[PET-OMat-S (machine-learned potential)] TiSi3C4 (space group Amm2), +2% biaxial strain in the (001) plane: mean κ_lat (T = 300 K) = 93.27 W m-1 K-1, isotopically pure lattice thermal conductivity κ_pure at 300 K, averaged over x, y and z = 101.3 W m-1 K-1
[r²SCAN] ilmenite-type LiAsO₃: mean κ_lat (T = 300 K) = 19.76 W m-1 K-1, phonon thermal conductivity κph in the plane normal to c at 300 K = 26.15 W m-1 K-1, κL,c(300 K) = 6.978 W m-1 K-1, isotopically pure lattice thermal conductivity κ_pure at 300 K, averaged over x, y and z = 19.85 W m-1 K-1
[r2SCAN+D3(BJ)] ZnTe (zinc telluride) (space group R3̄m, rhombohedral): mean κ_lat (T = 300 K) = 5.172 W m-1 K-1, phonon thermal conductivity κph in the plane normal to c at 300 K = 7.189 W m-1 K-1, isotopically pure lattice thermal conductivity κ_pure at 300 K, averaged over x, y and z = 5.270 W m-1 K-1; vs lab value: ZnTe (F-43m): thermal conductivity = 18 W/(m K) (300 K)